Simulation summary

Within r2SCAN+rVV10, Y₂CI₂ [R3̄m] is found to have an average volume per atom of 27 Å^3/atom.

Experiment gives unstrained KTaO3 (Pm-3m) a volume of 12.69 Å³/atom (298 K, diffraction). Within PBEsol, cubic KTaO₃ (-1.2% biaxial strain in the (001) plane) is found to have an average volume per atom of 12 Å^3/atom.